composition, source, cell volume [Å³]
"KVO3 (Pbcm, Z = 4, diffraction)", experimental, 317.3